Reported measurements

| composition | unit cell volume [Å³], experimental |
|---|---|
| EuZn2As2 (trigonal layered, P-3m1, Z = 1, single crystal, single-crystal X-ray diffraction) | 110.1 |
| La4P9Rh8 (Cmcm, Z = 4, 293 K, diffraction) | 1423 |